Computed values

Au2 Ba3 Bi4 in C2/m, no. 12; r2SCAN+rVV10; electrons per atom (filled shells, Bi 6p): 4.0; band centre from the Fermi level (filled shells, Bi 6p): -2.49 eV
K6SrI8 in Fm-3m; DD-RSH-CAM with spin-orbit coupling; calculated excess of the least direct gap over the band gap by DD-RSH-CAM: 0.00 eV
Ba3BPO3 in P63/mmc; GW (G₀W₀@HSE06); calculated band gap: 3.08 eV
TlSrIO6 in P-31c; r2SCAN; field gradient Vzz (I): 1.63 ×10²¹ V/m²; field gradient's asymmetry (I): 0.00; quadrupole coupling size (I): 27.1 MHz; highest NQR line (I): 8.12 MHz; field gradient Vzz (O): 13.7 ×10²¹ V/m²; field gradient's asymmetry (O): 0.58
Pt4Zn3Ga in I4/mmm, (100) surface, 6.0 Å film; HSE06; density of states within about 0.2 eV of the Fermi level: 0.273 states/eV per atom
C2 La2 Te1 in C2/c, no. 15; r2SCAN; mean Bader basin volume (La): 22.7 Å³; mean Bader basin volume (C): 15.9 Å³; mean Bader basin volume (Te): 42.9 Å³
LaCo2Zn2 in C2/m; r2SCAN+SOC; orbital moments (spins along b, Co): 0.063 μB
Ir1 Y1 Zn4 in F-43m, no. 216; r2SCAN shifted to the HSE06 gap; direct absorption at 589 nm: 42 per μm; efficiency of an ideal solar cell 0.5 μm thick by direct absorption: 23.8 %
MnCo2Ge in Fm-3m; PBEsol+SOC; density of states within about 0.2 eV of the Fermi level: 0.316 states/eV per atom; largest spin moment on one atom: 3.013 μB; largest orbital moment on one atom, in size: 0.028 μB; vs measured: ordered moment 3.25 μB (for Mn, XMCD)
HZO in P2_1, no. 4, P-for-O substitution (PO), Wyckoff site 2a, x = 0.43, y = 0.14, z = 0.37; r2SCAN with HSE06 band edges (remark: further charges may be stable); transition level above valence band (+3/+1): 2.75 eV; transition level below conduction band (+3/+1): 2.95 eV; transition level above valence band (+1/-1): 3.20 eV; transition level below conduction band (+1/-1): 2.50 eV
Fe1 Rh6 Ti1 in P4/mmm, no. 123; r2SCAN; bulk modulus: 249 GPa
Ca1 Ga1 Zn11 in C2/m, no. 12; r2SCAN; field gradient Vzz (Ca): 0.55 ×10²¹ V/m²; field gradient's asymmetry (Ca): 0.36; quadrupole coupling size (Ca): 0.542 MHz; highest NQR line (Ca): 0.115 MHz; field gradient Vzz (Ga): -2.10 ×10²¹ V/m²; field gradient's asymmetry (Ga): 0.43
Ba1 Mg2 Pb2 in P4/nmm, no. 129, p-type conduction; r2SCAN+SOC (remark: The undoped crystal's own electrons and holes change the coefficient by 10 μV/K or more up to 10²¹ per cm³ at 300 K, up to 10²¹ at 600 K and up to 10²¹ at 900 K, and the second set's often at heavier doping and lower temperature too. Those values, of which some even have their sign reversed, hang on the overlap, and on giving electrons and holes the same relaxation time. r2SCAN can close a real gap. HSE06 gives these bands no gap); Seebeck coefficient at 900 K (doping 1e+18 per cm³): -43 μV/K; Seebeck coefficient at 900 K (doping 1e+19 per cm³): -43 μV/K; Seebeck coefficient at 900 K (doping 1e+20 per cm³): -46 μV/K; Seebeck coefficient at 900 K (doping 1e+21 per cm³): -61 μV/K
Al2 Ga1 Hf2 W1 in C2/m, no. 12; r2SCAN+SOC; density of states within about 0.2 eV of the Fermi level: 0.548 states/eV per atom
magnesium dititanate in C2/c, no. 15; r2SCAN; mean longitudinal polar phonon: 87 meV
Al1 Cu1 S4 Zn2 in I-42m, no. 121, N-for-S substitution (NS), in the growth limit that most favours this defect; r2SCAN with HSE06 band edges (remark: further charges may be stable); formation energy with Fermi level at valence band top (charge 0): 2.62 eV; formation energy with Fermi level at valence band top (charge -1): 3.44 eV